Calculated properties

[DFT-r2SCAN] Ti3GaO (titanium gallium oxide) (#63): bulk modulus K = 166 GPa
[r2SCAN+rVV10] C8H10Br2Cl4N6O2Pd (#2): elastic stiffness C11 = 19.4 GPa, elastic stiffness C12 = 10.3 GPa, elastic stiffness C13 = 9.9 GPa, elastic stiffness C22 = 43.9 GPa, elastic stiffness C23 = 15.4 GPa, elastic stiffness C33 = 40.9 GPa
[DFT-HSE06] ThGaSi (thorium gallium silicide) (#109): theoretical band gap = 0.0 eV
[DFT-r2SCAN] Zr-Ir-Pd-In compound ZrIrPdIn (#216): minimum iridium–indium bond distance d_min = 2.83 Å, minimum zirconium–iridium bond distance d_min = 2.83 Å, minimum zirconium–palladium bond distance d_min = 2.83 Å
[r2SCAN with HSE06 band edges] InAl2P3 (indium aluminum phosphide) (#9), In-on-Al antisite defect (In_Al), 4a site (0.0, 0.25, 0.5), most favorable growth conditions for the defect: formation energy at the VBM for charge state 0 = 0.07 eV
[DFT-HSE06] Hf-Pd-Au compound Hf2PdAu3 (#99), (110) surface, film thickness 4.9 Å: theoretical band gap = 0.0 eV
[PET-MAD-S 1.6 (machine-learned potential)] hexagonal diamond Si: mean atomic volume = 20 Å^3/atom; vs measured: Si (Fd-3m): volume 20.02 Å³/atom (298 K, diffraction)
[DFT-PBEsol] CaLa2Ru (P4/mmm): lowest optical phonon frequency at Γ (imaginary shown as negative) = 44.18 cm⁻¹
[r2SCAN+rVV10] F2O2W (#26): valence-band density-of-states effective mass = 3.9 mₑ, Nv at 300 K = 2e+20 cm^-3, energy separation ΔE to the next valence band = 0.84 eV
[r2SCAN+U ΔSCF, scaled to measurement] Sr4Al6O13 (strontium aluminum oxide) (#217): estimated position of the lowest-energy 4f–5d absorption of trivalent cerium = 3.76 eV
[r2SCAN+rVV10] PuCl2F2 (Cmmm): average volume of plutonium atoms by Bader partitioning = 17.8 Å^3, average volume of chlorine atoms by Bader partitioning = 28.4 Å^3, average volume of fluorine atoms by Bader partitioning = 16.5 Å^3
[r2SCAN + spin-orbit coupling] CsGaHO10P3 (#13): spin-orbit-induced spin splitting in the valence band = 0.00 meV, valence-band spin-splitting coefficient α = 0.00 eV Å, conduction-band spin splitting = 0.00 meV, linear spin-splitting coefficient of the conduction band = 0.00 eV Å
[DFT-r2SCAN] Sr2Pd2Ag (Immm): average volume of strontium atoms by Bader partitioning = 19.9 Å^3, average volume of palladium atoms by Bader partitioning = 27.5 Å^3, average volume of silver atoms by Bader partitioning = 27.1 Å^3
[r2SCAN+rVV10] C16H14Cl2N2 (#2): Cl 3p orbital occupancy per atom = 5.1, band center ε_3p − E_VBM of occupied Cl states = -3.89 eV
[DFT-r2SCAN] In3Si23 (Pm-3n), at 300 K (remark: metallic, and in good metals electrons carry most of the heat; the lattice part leaves out scattering by electrons, so may be too high): lattice thermal conductivity κL = 2.9 W/mK, isotopically pure lattice thermal conductivity = 2.9 W/mK, κ_lat (grain size 100 nm) = 2.5 W/mK, phonon thermal diffusivity Dph = 1.7 mm²/s, heat capacity at constant volume (Cv) = 1.71 MJ/(m³ K), heat-capacity-weighted anharmonic phonon linewidth as a percentage of frequency = 6.1
[DFT-r2SCAN] Ta-Nb-Ir compound TaNb2Ir (#131), (001) surface, outermost layer half a layer of Ta, subsurface Nb2Ir: displacement of surface tantalum atoms away from the middle of the slab = -0.17 Å
[r2SCAN+rVV10] TiP-type AsHf: bulk modulus K = 139 GPa
[r2SCAN+rVV10 with HSE06 band edges] ordered Ba0.5Ca0.5Te2 (#125), Ca monovacancy (V_Ca), in the growth limit that most favours this defect (remark: further charges may be stable): formation energy at the VBM for charge state -2 = 0.82 eV
[DFT-r2SCAN] CdCs2O7P2 (#62): minimum phosphorus–oxygen bond distance d_min = 1.50 Å, minimum cadmium–oxygen bond distance d_min = 2.18 Å, minimum cesium–oxygen bond distance d_min = 2.90 Å
[DFT-r2SCAN] BBaCu2S4 (#121): d(log moment)/d(log volume) = 4.44, inverse volume compressibility = 72.1 GPa
[DFT-r2SCAN] Ag4Cl3F (#59): energy above the hull (EAH) = 44 meV atom⁻¹, atomisation energy per atom = 2.76 eV atom⁻¹, volumetric mass density = 5.48 g cm⁻³
[DFT-r2SCAN] Ti3NbS6 (titanium niobium sulfide) (#148): shear modulus μ = 54.1 GPa, Young's modulus E = 133 GPa, Poisson's coefficient ν = 0.22, volumetric mass density = 3.93 g cm⁻³, inverse volume compressibility = 79.1 GPa, A^U = 0.70
[r2SCAN + spin-orbit coupling] YPSe3S (P-1), electrons: Seebeck coefficient at 900 K and a carrier concentration of 1e+18 cm⁻³ = -686 μV K⁻¹, Seebeck coefficient at 900 K and a carrier concentration of 1e+19 cm⁻³ = -488 μV K⁻¹, Seebeck coefficient at 900 K and a carrier concentration of 1e+20 cm⁻³ = -292 μV K⁻¹, Seebeck coefficient at 900 K and a carrier concentration of 1e+21 cm⁻³ = -117 μV K⁻¹
[DFT-r2SCAN] K2PoTeO6 (Fm-3m): minimum tellurium–oxygen bond distance d_min = 1.93 Å, minimum polonium–oxygen bond distance d_min = 2.20 Å, minimum potassium–oxygen bond distance d_min = 2.93 Å